DFT results

[SevenNet-0 (machine-learned potential)] BiVO4 (I41/a), on the lattice of YVO4 (remark: without LO-TO splitting): top zone-centre optical mode = 773 cm⁻¹; vs measured: unstrained BiVO4 (monoclinic scheelite (clinobisvanite), C2/c): highest zone-centre phonon 826 cm⁻¹ (powder, Raman spectroscopy)